compound, space group, case, functional, remark, result, observed
Rh5Sm, F-43m, -, DFT-PBE, -, volumetric mass density 10.97 g cm⁻³; energy relative to competing phases 216 meV/atom; electronic density of states at the Fermi level N(EF) 1.91 per eV per atom, -
Os2BaB2, I4/mmm, "wavelength: 633, thickness: 10", "PBEsol, from the optical spectrum", -, plasma frequency of the Drude term 3.57 eV, -
HfLi2N2, P-3m1, -, DFT-r2SCAN, -, volumetric mass density 7.41 g cm⁻³; cohesion energy 5.18 eV per atom, -
Sc2Si, P6_3/mmc, using the Sc2Al cell parameters, PET-OMAD-S (machine-learned potential), -, lowest q = 0 optical phonon frequency ν_opt (minus sign if imaginary) 126.0 cm-1, -
AlSc2N3, P-3m1, (10-10) plane strained biaxially by +1%, DFT-PBEsol, without LO-TO splitting, maximum zone-center phonon frequency (no LO-TO splitting) 688 cm-1, -
KHSO4·H2O, P1, -, r2SCAN+rVV10, -, average volume per atom 12.3 Å³/atom, -
V3BrCl5, P31m, -, DFT-r2SCAN, -, formation energy per atom -1.65 eV per atom, -
Ag3KSe2, C2/m, -, DFT-r2SCAN, -, volumetric mass density 5.96 g cm⁻³; energy relative to competing phases -8 meV/atom; cohesion energy 2.93 eV per atom, -
Tl3Li2NaF12, P3, -, DFT-r2SCAN, -, formation energy per atom -2.38 eV per atom, -
ZnOHF, Pnma, -, DFT-HSE06, -, calculated minimum direct band gap 4.82 eV, -
GaBP2, P-4m2, -, PET-OMAD-S (machine-learned potential), -, G_Hill 70.88 GPa; modulus of elasticity (Hill average) 176.3 GPa; maximum zone-centre vibrational frequency of the computational cell 663.5 cm-1; VRH Poisson's ratio 0.244; longitudinal wave velocity of the polycrystalline aggregate 7.385 km s⁻¹; polycrystalline shear wave velocity 4.298 km s⁻¹, -
RuCoBr6, C2, -, r2SCAN+U+rVV10, the magnetic order is undecided, total magnetic moment per atom 0.00 μ_B/atom, -
Li2Ge2O5, Ccc2, -, rigid-ion Morse (force field), -, average volume per atom 13.2 Å³/atom, -
MnTlF4, C2/c, -, r2SCAN+U, -, volumetric mass density 6.14 g cm⁻³; energy relative to competing phases -31 meV/atom, -
NaCl-type SrTe, -, -, HSEsol, -, calculated band gap Eg 2.30 eV, smallest direct gap = 3.6 eV (optical spectroscopy)
Co6HfCeB4, P6/mmm, treated as non-magnetic, DFT-r2SCAN, -, volumetric mass density 9.46 g cm⁻³; cohesion energy 5.68 eV per atom; electronic density of states at the Fermi level N(EF) 0.344 per eV per atom, -
W2PtAl5, P4/mmm, -, PET-MAD-S 1.6 (machine-learned potential), -, lowest q = 0 optical phonon frequency ν_opt (minus sign if imaginary) -61.48 cm-1, -
AgBiPCl, R3m, "sheet, 2 layers", rev-vdW-DF2, -, cleavage energy 1.11 J m-2, -
cubic CaZrF6, Fm-3m, -, "r2SCAN, of the electrons alone, at long wavelengths", -, n 1.378; n_max − n_min 0.000, -
ZrMgN2, R-3m, -, DFT-PBE, -, rigidity modulus 121.9 GPa; elastic modulus (E) 298 GPa, -
rutile-type CaBr2, -, at 3 gigapascals, DFT-r2SCAN, -, mh* (harmonic average over directions) 1.497 m0, -
PtTiS2Se2, P-3m1, "substitutional iron on the platinum site (Fe_Pt), substitution level 1/4", PET-OMat-S (machine-learned potential), doubtful: it includes the strain energy of another functional's geometry, substitution energy 0.48 eV, -
TiWN, R3m, using the WMoN cell parameters, DFT-r2SCAN, -, resistivity–mean free path product in the basal plane 10.76 10⁻¹⁶ Ω m²; ρ0 × λ (∥ c) 6.993 10⁻¹⁶ Ω m², -
LaBC5, I-4m2, -, DFT-r2SCAN, -, total magnetic moment per atom 0.00 μ_B/atom, -
LiCaMn6O8, Fm-3m, -, DFT-r2SCAN, -, largest atomic magnetic moment 4.08 μB; Js 0.66 T; magnitude of the spin polarization at the Fermi level 25 %; energetic preference for ferromagnetism over the lowest-lying alternative ordering -47 meV per magnetic atom, -
HfFe2P2, I4/mmm, -, DFT-r2SCAN, -, formation energy per atom -0.72 eV per atom, -
Ru2NbTa, P4/mmm, -, DFT-r2SCAN, -, formation energy per atom -0.33 eV per atom, -
SrCuScSe3, Cmcm, -, "a calculation of effective masses (r2SCAN on HSE06's structure, without spin-orbit coupling)", -, average hole effective mass 0.63 m0; electron density-of-states effective mass 0.87 m0; minimum directional electron effective mass 0.43 m0; largest principal value of the conduction-band effective mass tensor 1.46 m0; splitting between the lowest and next conduction bands at the conduction band minimum 0.36 eV; hole DOS mass 0.77 m0, -
Ru2YbP2, I4/mmm, -, DFT-r2SCAN, -, average volume per atom 15.6 Å³/atom, -
h-BN, -, -, PBE0, -, calculated band gap Eg 5.57 eV, band gap = 6.1 eV (h-BN)
Si5Ge3, P-43m, -, GFN1-xTB (tight binding), without LO-TO splitting, maximum zone-center phonon frequency (no LO-TO splitting) 412 cm-1, -
AcBr3, P6_3/m, -, r2SCAN+rVV10, -, volumetric mass density 5.82 g cm⁻³; cohesion energy 4.46 eV per atom, density = 5.85 g/cm³ (298 K)